Computed values

Ca$_2$Na$_2$F$_7$ (space group No. 115) was studied in r²SCAN, where its energy above hull equals 62 meV/atom, its cohesive energy equals 4.46 eV/atom and its density equals 2.86 g/cm³.
Within r²SCAN+rVV10 with HSE06 band edges, Fm-3m Xe(100) on Pnma Sr2Sn(001) is found to have a valence offset (film less substrate) of -5.82 eV and a conduction offset (film less substrate) of 0.624 eV.
Within HSE06 + SOC, ZnBeSi$_2$As$_4$ (space group No. 82) is found to have a undoped Seebeck coefficient (900 K) of -103 μV/K.
Within r²SCAN, RbZn3(CO3)4 (space group R32) is found to have a nearest neighbours (C–O) of 1.27 Å, a nearest neighbours (Zn–O) of 2.01 Å and a nearest neighbours (Rb–O) of 2.68 Å.
Within r²SCAN, the BiGaPd$_2$Zr$_2$(001) surface (space group No. 122) (outermost layer a half-occupied layer of Pd, subsurface Zr, from the bulk band edges) is found to have a surface ionization energy of 4.3 eV.
Within r²SCAN with HSE06 band edges, a Li-on-Cd substitution in CdGeAsP (space group No. 9) (optimal growth conditions for forming the defect) is found to have a formation energy with Fermi level in mid gap of 0.47 eV.
Within r²SCAN, SrEu(OH)2Br2 (space group Cm) is found to have a formation energy of -2.2 eV per atom.
Within r²SCAN, an In-on-Hf substitution in Hf$_{12.5}$Al$_{25}$O$_{62.5}$ glass (mean over sites, Fermi level at the valence band's top, against tetragonal In and hcp Hf) (remark: the same calculation in HSE06 failed its lab check; a learned potential made the glass) is found to have a formation energy (charge 0) of 7.43 eV, a formation energy (charge -1) of 7.89 eV, a formation energy (charge -2) of 12.32 eV and a formation energy (charge -3) of 15.59 eV.
Within r²SCAN, Al$_6$Ga$_{12}$In (space group No. 166) is found to have an interband ε2 (3 eV) of 9.5 and an interband ε2 (5 eV) of 2.3.
As$_{33}$Ge$_{32}$Se$_{35}$ glass was studied in r²SCAN+rVV10 (remark: a learned potential made the glass; this method failed its lab check; its conductivities tend to be low), where its Allen-Feldman thermal conductivity at 300 K equals 0.183 W/(m K) and its thermal diffusivity at 300 K equals 0.125 mm²/s.
Within r²SCAN shifted to the HSE06 gap, ordered Mg$_{0.5}$Cd$_{0.5}$SiAs$_2$ (space group No. 82) is found to have a computed onset above band gap of 0.23 eV, an onset of direct absorption at 10 per μm of 2.70 eV, a direct absorption at 589 nm of 0.89 per μm and an efficiency of an ideal solar cell 0.5 μm thick by direct absorption of 19.1 %.
SnF4 (space group I4/mmm) was studied in B3LYP, where its formation energy equals -2.5 eV per atom. Experimentally, it has a formation enthalpy of -1171 kJ/mol, or -2.428 eV/atom.